r2SCAN+rVV10 run on BeCu2SnTe4 [I-4], 600 K finished: lattice thermal conductivity (kL) = 4.1 W/mK, κ_lat without phonon-isotope scattering = 4.1 W/mK, κ_lat (grain size 100 nm) = 2.4 W/mK, lattice thermal diffusivity αL = 2.7 mm²/s, volumetric specific heat at constant volume = 1.53 MJ/(m³ K), anharmonic phonon line width in % of frequency (heat-capacity-weighted average) = 3.2
HSE06 run on ClCsNpTe2 [P21/m] finished: calculated VBM–CBM gap = 1.40 eV
r2SCAN run on Cr2Te4Ti [Cm] finished: chromium 3d occupation number per atom = 4.9, occupied Cr 3d band centre relative to EF = -2.29 eV, titanium 3d occupation number per atom = 2.8, occupied Ti 3d band centre relative to EF = -2.06 eV, tellurium 5s occupation number per atom = 1.8, occupied Te 5s band centre relative to EF = -11.64 eV
HSE06 run on diamond (carbon), O–C defect pair (O_C–C_i) finished: defect magnetic moment μ in the q = 0 state = 0 Bohr magnetons
v2-sregTM run on MnAl5 [P6322], neutral Al vacancy (site 1 of 3), 36-atom cell finished: N(E) within ~0.4 eV of EF = 0.355 states/eV per atom, spin polarisation of the electronic states near the Fermi level = 0.65 %, M_tot per cell = 3.412 Bohr magnetons, max. atomic spin moment ms = 1.029 Bohr magnetons
r2SCAN run on Ba6O18PtTi5 [P3m1] finished: energy above the convex hull = 0.0 meV/atom, cohesive energy per atom = 6.22 eV per atom, crystal density = 6.41 g/cm³, formation energy with SOC = -3.139 eV per atom
HSE06 run on Cu2MgSe4Si [I-4], non-spin-polarized finished: V/N = 22.3 Å³/atom [experimental value: Cu2MgSe4Si (Pmn21): volume = 21.98 Å³/atom (293 K, diffraction)]
r2SCAN+U run on FeO5ScZn2 [P2/m] finished: E_form = -2.31 eV per atom
HSE06 run on C6H4Br2S3 [P21/c] finished: calculated VBM–CBM gap = 3.82 eV
r2SCAN+rVV10 run on Cd2Te3Zn [Cc] finished: main component Vzz of the EFG tensor at Zn = -0.33 ×10²¹ V/m², asymmetry parameter of the electric field gradient at Zn = 0.50, Zn NQCC (absolute value) = 0.978 MHz, highest NQR transition frequency for Zn = 0.281 MHz
r2SCAN run on BaCu2O4 [I41/a] finished: linear strain along a (%) per 1% increase in volume = 0.44, Δc/c (%) per 1% ΔV/V = 0.12
r2SCAN run on BiCr4Se8 [R-3m] finished: calculated VBM–CBM gap = 0.00 eV
r2SCAN+rVV10 run on IPSr2 [R-3m] finished: electron DOS mass mde = 1.1 m0, NC (300 K) = 2.8e+19 cm⁻³, energy of the next conduction band above the lowest one = 1.47 eV, effective hole mass = 3.1 m0, density of states effective mass of holes = 5.6 m0, NV (300 K) = 3.3e+20 cm⁻³
r2SCAN run on FGe4Na5O16Pr4 [I-4] finished: largest linear electro-optic coefficient = 0.75 pm/V, maximum n³r = 4.24 pm/V, max. EO figure of merit n³r/εr (εr parallel to the field) = 0.26 pm/V
CHGNet 0.3.0 (machine-learned potential) run on BaCoCu2O4 [P4/mmm] finished: minimum optical phonon frequency ω_min at the Γ point (imaginary modes negative) = -192.7 cm-1
r2SCAN+rVV10 run on I-42d SiO2(001) on P213 RuSi(100) finished: work of separation = 2.63 J/m2, smallest cross-interface atomic separation = 1.70 Å, interfacial dipole = 3.52 eV